Computed values

* monoclinic Ta6S, neutral tantalum vacancy (V_Ta), 8f position, fractional coordinates 0.06, 0.34, 0.59, tantalum-rich environment: DFT-r2SCAN defect formation energy 2.97 eV
* Cr2AuS4 (Fd-3m): DFT-r2SCAN states at the Fermi level per eV per atom of its element (Au 5d) 0.40, states at the Fermi level per eV per atom of its element (Cr 3d) 0.28, states at the Fermi level per eV per atom of its element (S 3p) 0.37
* C16 FeZr2(101) slab, terminated by Zr over Fe: DFT-r2SCAN tensile surface stress averaged over directions 1.2 N/m
* FeCuAsO6 (C2/c), at a temperature of 600 K: r2SCAN+U cubic forces at classical thermal displacements percent of harmonic 19, four phonon percent of heat carrying phonons scattering 14, tunnelling percent of conductivity 11
* CdMgTe2 (P-4m2), hydrogen interstitial (H_i): DFT-HSE06 transition level above valence band (+1/-1) 1.30 eV, transition level below conduction band (+1/-1) 1.07 eV
* amorphous Hf55Ta45 oxide: r2SCAN+rVV10 (remark: a learned potential made the glass) density 8.65 g/cm³
* PtMnSeO6 (P-31c): r2SCAN+U energy of formation -1.07 eV/atom
* Rh4LuYb (F-43m): DFT-r2SCAN mean Bader charge (Yb) 1.40 e, mean Bader charge (Lu) 1.63 e, mean Bader charge (Rh) -0.76 e
* HgPb6Cl12 (R-3): r2SCAN+rVV10 nearest neighbours (Pb–Cl) 2.83 Å, nearest neighbours (Hg–Cl) 3.66 Å
* TlCuHfS3 (Cmcm), (010) surface, ending in Tl over 2 S: DFT-r2SCAN surface energy 0.23 J/m2
* NpCoKN3 (P-1): DFT-r2SCAN electron mass (along a) 0.47 m_e, electron mass (at 2° from [01−1]) 2.8 m_e
* YbFr2Br4 (I4/mmm): r2SCAN+rVV10 volume 41.2 Å³/atom
* film of Lu(10-10) on IrF3(01-12): r2SCAN+rVV10 with HSE06 band edges (remark: this method failed a lab check: a barrier's change between two metals on one substrate) electron barrier 2.36 eV, hole barrier 0.87 eV
* Zr2Si(211) deposited on CaO(100), fit 2: r2SCAN+rVV10 shortest distance across 2.11 Å, interface dipole 2.63 eV
* Cu2YTbO4 (P-3m1): DFT-r2SCAN electron mass (in the ab plane) 0.75 m_e, electron mass (along c) 0.91 m_e
* Cs3Rb3MnCl8 (R-3m): r2SCAN+U+rVV10 field gradient Vzz (Cs) -8.94 ×10²¹ V/m², field gradient's asymmetry (Cs) 0.91, quadrupole coupling size (Cs) 0.741 MHz, highest NQR line (Cs) 0.145 MHz, field gradient Vzz (Rb) 4.51 ×10²¹ V/m², field gradient's asymmetry (Rb) 0.49
* VSe2O6 (P4cc): r2SCAN+U nearest neighbours (V–O) 1.61 Å, nearest neighbours (Se–O) 1.65 Å
* Pt4Th3 (R-3): DFT-r2SCAN lattice constant a 13.80 Å, lattice constant c 5.784 Å
* Au4CuSr2Ge3 (P-4m2): DFT-r2SCAN field gradient Vzz (Sr) -0.36 ×10²¹ V/m², quadrupole coupling size (Sr) 2.67 MHz, highest NQR line (Sr) 0.445 MHz, field gradient Vzz (Cu) 3.12 ×10²¹ V/m², field gradient's asymmetry (Cu) 0.00
* K2CaUSe4 (P2/m): r2SCAN+rVV10 electron mass (along b) 2.1 m_e, electron mass (along a) 2.6 m_e
* C6H11I3N2 (P-1): r2SCAN+rVV10 volume 13.4 Å³/atom; vs measured: volume = 13.83 Å³/atom (100 K, diffraction)
* ZrAg2Fr2Se4 (C222): r2SCAN+rVV10 mean phonon frequency (Fr) 43 cm-1, mean phonon frequency (Ag) 81 cm-1, mean phonon frequency (Zr) 199 cm-1, mean phonon frequency (Se) 134 cm-1
* C32H30Ag2N4O8 (P-1): r2SCAN+rVV10 elastic constant (C44) 7.0 GPa, elastic constant (C55) 15.0 GPa, elastic constant (C66) 3.2 GPa, elastic constant (C14) -1.3 GPa, elastic constant (C15) -1.3 GPa, elastic constant (C16) -1.3 GPa
* HfO2 (P21/c), C migration by the interstitial mechanism, monoclinic, charge +4: DFT-HSE06 migration barrier (along [0 0 1]) 0.74 eV
* Ta2MnO6 (C2/m): DFT-HSE06 largest spin moment on one atom 4.612 μB
* Al4Zn2Ti3 (C2/m): DFT-r2SCAN states at the Fermi level 0.39 per eV per atom
* Ag5AuF4 (Cm): DFT-r2SCAN hole Frohlich coupling 3.38, hole polaron binding 115 meV, mean longitudinal polar phonon 33 meV
* CuCsBr3 (C222_1): r2SCAN+rVV10 shifted to the HSE06 gap calculated onset above band gap 0.03 eV, onset of direct absorption at 10 per μm 1.93 eV, direct absorption at 589 nm 38 per μm, efficiency of an ideal solar cell 0.5 μm thick by direct absorption 26.1 %
* Au6HfSc5 (Immm): DFT-r2SCAN reflectance (450 nm) 30 %, reflectance (550 nm) 33 %, reflectance (633 nm) 45 %, reflectance (650 nm) 46 %
* CaNi5Zn7 (Imm2): DFT-r2SCAN interband ε2 (0.5 eV) 109, interband ε2 (0.75 eV) 54, interband ε2 (1 eV) 35, interband ε2 (1.25 eV) 25, interband ε2 (1.5 eV) 21, interband ε2 (2 eV) 17
* Rb2CsCl3 (P-3m1): DFT-HSE06 calculated band gap 6.31 eV
* Mg5Te4S (P3m1): r2SCAN+rVV10 and r2SCAN largest shear thickness coupling k2 5.2 %, largest clamped film e31f 0.32 C/m², largest harvesting figure 1.4 GPa